Simulation summary

- Y5Mg3 (space group P4/mmm, #123): r2SCAN elastic constant (C11) 66.2 GPa, elastic constant (C12) 24.7 GPa, elastic constant (C13) 37.0 GPa, elastic constant (C33) 53.9 GPa, elastic constant (C44) 46.9 GPa, elastic constant (C66) 34.7 GPa
- Ru3Ge7 (space group Im-3m, #229): r2SCAN, for the best-conducting or the mean polarisation (remark: above a zero of ε1 at 1.63 eV that is too damped to count) energy of the lowest plasmon for the best-conducting or the mean polarisation 19.65 eV
- Sr2MgIn2 (space group P4/mbm), (100) surface, 15.8 Å film: HSE06 density of states within about 0.2 eV of the Fermi level 0.614 states/eV per atom
- AcBr2I (space group Cmcm, #63): PBEsol volume 32.9 Å³ per atom
- orthorhombic Y2W3O12, valence-band holes: r2SCAN + SOC (remark: The holes are so heavy that they may hop rather than move in bands, which the calculation assumes) Seebeck coefficient at 600 K (doping 1e+18 per cm³) 814 μV/K, Seebeck coefficient at 600 K (doping 1e+19 per cm³) 615 μV/K, Seebeck coefficient at 600 K (doping 1e+20 per cm³) 417 μV/K, Seebeck coefficient at 600 K (doping 1e+21 per cm³) 222 μV/K
- YScZn2Sn2 (space group P63/mmc): r2SCAN field gradient Vzz (Zn) 1.74 ×10²¹ V/m², field gradient's asymmetry (Zn) 0.00, quadrupole coupling size (Zn) 5.14 MHz, highest NQR line (Zn) 1.54 MHz, field gradient Vzz (Sn) -1.70 ×10²¹ V/m², field gradient's asymmetry (Sn) 0.00
- largely disordered Zr3Cr on amorphous ZrO2 with 4.5 O/nm² between them: r2SCAN (remark: a learned potential made the glass; this method failed its lab check) effective work function 3.532 eV
- W2Al (space group I4/mmm, #139): LAK (remark: doubtful: the average over energy may be far from the value at the Fermi level itself, and can even change the other way) density of states within about 0.4 eV of the Fermi level 0.584 states/eV per atom
- Rb4P3 (space group Cmcm, #63): r2SCAN+rVV10 shifted to the HSE06 gap refractive index at long wavelengths 2.60, electronic permittivity 6.75, refractive index at 589 nm 2.65, birefringence at long wavelengths 0.597, birefringence at 589 nm 1.648, onset of direct absorption at 1 per μm 0.96 eV
- CuNb2O6 (space group C2, #5): r2SCAN volume 11.1 Å³ per atom; vs experimental value: CuNb2O6 (Pbcn): volume 11.26 Å³/atom (diffraction)
- monoclinic ZrO2 (space group P2_1/c, #14), Si replacing Zr complexed with N replacing O: r2SCAN (remark: N_O–Si_Zr(+5) can rearrange into a lower defect; N_O–Si_Zr(+5) may not be converged) binding energy (positive if they attract) (N_O(+5) + Si_Zr(0) → N_O–Si_Zr(+5)) 2.33 eV
- NiBSe3 (space group C2/m, #12), calculated at 600 K: r2SCAN+rVV10 median speed (heat carriers along the worst direction) 1.4 km/s, median lifetime (heat carriers along the worst direction) 40 ps
- Ti2TaRu (space group P4/mmm, #123): r2SCAN calculated band gap 0.00 eV
- Ta2Co (space group I4/mcm, #140), neutral vacant Co site, under cobalt-rich conditions: r2SCAN unrelaxed formation energy 2.66 eV, change of net moment 0.0 μB
- Ca5P8 (space group C2/m, #12), (10-1) face, P termination above P and Ca5P4, from the bulk band edges: HSE06 surface ionization energy 4.72 eV
- Cd4ZnO5 (space group R3m, #160): r2SCAN mean Bader charge (Cd) 1.20 e, mean Bader charge (Zn) 1.26 e, mean Bader charge (O) -1.21 e
- Sc4NiRu2Sn (space group R-3m): r2SCAN field gradient Vzz (Ni) 1.53 ×10²¹ V/m², field gradient's asymmetry (Ni) 0.00, quadrupole coupling size (Ni) 5.99 MHz, highest NQR line (Ni) 3.00 MHz, field gradient Vzz (Ru) -0.65 ×10²¹ V/m², field gradient's asymmetry (Ru) 0.00
- MgRh2SnO6 (space group R3, #146): r2SCAN mean on site force constant (Mg) 160 N/m, mean on site force constant (Rh) 474 N/m, mean on site force constant (Sn) 401 N/m, mean on site force constant (O) 241 N/m
- Mg4CdTe5 (space group P3m1, #156): r2SCAN+rVV10 elastic constant (C11) 57.5 GPa, elastic constant (C12) 32.8 GPa, elastic constant (C13) 27.0 GPa, elastic constant (C33) 64.1 GPa, elastic constant (C44) 11.0 GPa, elastic constant (C14) 0.0 GPa
- Sr5Zn2Ga (space group I4/mcm, #140): r2SCAN log moment slope with log volume 1.01, hydrostatic bulk modulus 23.8 GPa
- Ni7(PO4)6 (space group P-1, #2): r2SCAN+U (remark: without scattering by electrons or spins; metallic, and in good metals electrons carry most of the heat; the lattice part leaves out scattering by electrons, so may be too high) lattice thermal conductivity along a at 300 K by the Boltzmann equation in r2SCAN+U 2.89 W/(m K), lattice thermal conductivity along b at 300 K by the Boltzmann equation in r2SCAN+U 2.45 W/(m K), lattice thermal conductivity along c at 300 K by the Boltzmann equation in r2SCAN+U 2.29 W/(m K), lattice thermal conductivity in its best direction at 300 K by the Boltzmann equation in r2SCAN+U 2.90 W/(m K), mean lattice thermal conductivity with one isotope of each element at 300 K by the Boltzmann equation in r2SCAN+U 2.48 W/(m K)
- alpha-NaFeO2 (space group R-3m, #166): r2SCAN+U distance to the next valence band of its spin 0.00 eV
- Y3NiAlSe7 (space group P63): HSE06 calculated least direct gap 2.41 eV
- Ti4WRh3 (space group P4/mmm): r2SCAN nearest neighbours (Ti–Rh) 2.64 Å, nearest neighbours (Ti–W) 2.69 Å